Formula; Space group; System; experimental value; Theory; Remark; Result
antimony trifluoride; Ama2; external pressure of 0.5 GPa; SbF3 (Ama2) at ambient pressure: volume 16.76 Å³/atom (diffraction); HSE06+D3; -; volume 16.1 Å³/atom
θ-alumina; -; Si–H defect pair (Si_Al–H_i); -; r2SCAN; at or just beyond a band edge in HSE06; transition level above valence band (0/-2) 5.92 eV
ordered Si0.5Ge0.5O2; P2_1/c; -; -; PBEsol; -; hole mass (harmonic mean over directions) 1.262 m_e
β-cesium tin iodide; -; -; -; r²SCAN+rVV10; -; "shear modulus 8.4 GPa; Young's modulus 21.9 GPa; Poisson ratio 0.31; density 4.58 g/cm³; hydrostatic bulk modulus 18.8 GPa; universal anisotropy index 1.3"